DFT results

- PtNi (P213): r2SCAN+rVV10 net magnetic moment μ 0.7 Bohr magnetons per atom [expt.: Ni0.5Pt0.5 (alloy, Fm-3m): saturation moment per atom 0.22 μB (average moment per atom)]
- HfTi2Ru (P4/mmm): r2SCAN Ti NQCC (absolute value) 3.76 MHz, highest nuclear quadrupole resonance frequency of titanium 0.807 MHz, electric field gradient V_zz at Ru 0.20 ×10²¹ V/m², quadrupole asymmetry parameter for ruthenium 0.00, Ru NQCC (absolute value) 2.25 MHz, highest nuclear quadrupole resonance frequency of ruthenium 0.675 MHz
- SrPd3O6 (Cmmm): r2SCAN (remark: may be too low, without LO-TO splitting) maximum phonon frequency 638 cm⁻¹
- Li2Ge2O5 (lithium digermanate) (Ccc2): HSE06 computed band gap 5.3 eV
- Y2MgRu5Si2 (P4/mbm): r2SCAN electric field gradient V_zz at Si 1.00 ×10²¹ V/m², quadrupole asymmetry parameter for silicon 0.46
- Ta2NiSi2 (C2/m): r2SCAN volume 14 Å³ per atom
- Ta2VGa2 (P4/mbm): r2SCAN occupation n_4p per Ga atom 2.4, E_F-referenced center of mass of the occupied Ga 4p partial DOS -3.25 eV
- Cd3BeS4 (I-42m): PBEsol, with HSE06's band energies acoustic-phonon contribution to the hole resistivity, to the nearest 5% 10 %, momentum relaxation time τ_m for holes 19 fs, μ_p ∥ c (uniaxial crystal) 34 cm² V⁻¹ s⁻¹, hole mobility μ_h along the most favorable axis, calculated with full matrix elements 34 cm² V⁻¹ s⁻¹, thermopower magnitude at a hole density of 10¹⁸ cm⁻³ from the same model 490 μV K⁻¹, hole density-of-states effective mass (HSE06 bands) 1.02 m_0
- Tl4CdV5O15Cl (P4): r2SCAN (remark: signs depend on the cell's orientation) piezo coefficient d14 -5.9 pC/N, piezo coefficient d15 -15.4 pC/N, piezo coefficient d31 2.9 pC/N, piezo coefficient d33 -27.0 pC/N
- ScMgCd2 (Fm-3m): r2SCAN ω_p 5.30 eV, Fermi-surface rms average of v_F 8.10 ×10⁵ m/s, bulk resistivity × electron mean free path 14.3 ×10⁻¹⁶ Ω m²
- Ca2RuO4 (dicalcium ruthenate) (Pbca), neutral oxygen vacancy, site 8c at 0.19 0.2 0.53, O-rich: r2SCAN formation energy E_f 4.0 eV
- VBr2Cl (Cmcm): r2SCAN with spin–orbit coupling V orbital magnetic moment (spin quantization axis along c) -0.030 μ_B
- LaHfF7 (P21): r2SCAN powder d_eff 0.08 pm/V, d_max for E(2ω) ∥ E(ω) 0.16 pm/V, nonlinear optical Miller delta δ_M 0.049 pm/V
- CuAu-I ordered In0.5Ga0.5As, complex of a tin atom occupying an indium lattice site and an arsenic vacancy, an ordered alloy: HSE06 pair binding energy for E_F at the VBM (> 0 is attractive) -0.04 eV, pair binding energy for E_F at midgap (> 0 is attractive) -0.04 eV, pair binding energy for E_F at the CBM (> 0 is attractive) 0.11 eV, pair binding energy for neutral pair from neutral constituents (> 0 is attractive) 0.11 eV
- Lu2Sc4SiS5 (10-1) surface (C2/m): r2SCAN surface formation energy 0.7 J/m2
- CaLa2H8 (Immm): r2SCAN shifted to the HSE06 gap n_∞ 2.40, clamped-ion dielectric permittivity ε(∞) 5.78, n(589 nm) 2.61, long-wavelength birefringence 0.115, Δn(589 nm) 0.184, direct absorption edge (α = 1 μm⁻¹) 2.84 eV
- C9H7I2Mo (P-1): HSE06 computed band gap 2.0 eV
- La3ScIr8 (R3m): r2SCAN electric field gradient V_zz at Sc -0.61 ×10²¹ V/m², quadrupole asymmetry parameter for scandium 0.00, Sc NQCC (absolute value) 3.24 MHz, highest nuclear quadrupole resonance frequency of scandium 0.695 MHz
- Sr2GeO4 (strontium orthogermanate) (P21/m), at 4 GPa: SCAN computed lowest direct bandgap 4.520 eV
- Y2Pt2In (P4/mbm): r2SCAN mass per unit volume 10.31 g/cm³, atomisation energy per atom 5.58 eV atom⁻¹, DOS(E_F) 0.57 per eV per atom
- chalcopyrite AgGaSe2 (I-42d), interstitial Se, in the growth that favours it most: r2SCAN+rVV10 with HSE06 band edges defect formation energy E^f for a mid-gap Fermi level 1.57 eV
- Zr6FeTe2 (P-62m): r2SCAN maximum phonon frequency 248 cm⁻¹, arithmetic mean of the phonon frequencies 148 cm⁻¹, Debye temp. (from avg. phonon frequency) 283 K, largest gap in the vibrational density of states (VDOS) 0 cm⁻¹, phonon zero-point energy E_ZP 27.5 meV atom⁻¹, heat capacity per unit mass at constant volume and 298 K 0.250 J g⁻¹ K⁻¹
- PtBi3Te (P21/m): r2SCAN+rVV10 ω_p 3.02 eV, Fermi-surface rms average of v_F 5.92 ×10⁵ m/s, bulk resistivity × electron mean free path 33.5 ×10⁻¹⁶ Ω m², smallest intraband plasma frequency 2.01 eV, largest principal plasma frequency 3.63 eV, ρ × λ (best axis) 24.4 ×10⁻¹⁶ Ω m²
- Ba2CaSnSe4 (P2/m): r2SCAN with spin–orbit coupling valence-band spin splitting Δ_v 0.00 meV, linear spin-splitting coefficient for holes 0.00 eV Å, CB spin splitting 0.00 meV, conduction band spin splitting parameter α_c 0.00 eV Å
- SrNiCuIn (R3m): r2SCAN average Bader charge of Sr 1.36 e, average Bader charge of Ni -0.65 e, average Bader charge of Cu -0.50 e, average Bader charge of In -0.20 e
- CaFeSn(PO4)3 (R3c): HSE06 largest unsigned sphere-projected magnetic moment among iron sites 4.08 μ_B
- scheelite-type SrZnF4 (001) surface, outermost layer 2 F, subsurface SrZn: r2SCAN surface relaxation Δz of the outer F atoms (relative to the slab center, outward positive) -0.08 angstrom
- 73.8SiO2·19Al2O3·7.1SrO glass: r2SCAN with HSE06's shift (remark: a learned potential made the glass) computed Tauc bandgap E_g 6.569 eV, n at 633 nm 1.518
- Ca4RhAu2 (R-3m): r2SCAN lightness in the CIE L*a*b* color space 85, CIE 1976 a* coordinate -2, CIELAB b* (+ yellow, − blue) 0.00, CIELAB chroma 2
- ScP (P63/mmc): r2SCAN bare Drude plasma energy 2.24 eV, lowest of the three principal unscreened plasma energies 1.99 eV, first (lowest) plasmon energy 17.51 eV, fraction of incident sunlight absorbed by an opaque specimen 59 %, visible light transmission (VLT) through a 10 nm film 32 %, hyperbolic bandwidth 0.00 eV
- BaNiSnGe2 (I4mm): r2SCAN N(E) within ~0.2 eV of E_F 0.386 states/eV per atom
- Ag2HgGeTe3S (Cm), p-type conduction: HSE06 with spin–orbit coupling maximum PF/τ at 300 K 7.6 ×10¹⁰ W/(m K² s), maximum PF/τ at 600 K 25 ×10¹⁰ W/(m K² s), maximum PF/τ at 900 K 44 ×10¹⁰ W/(m K² s)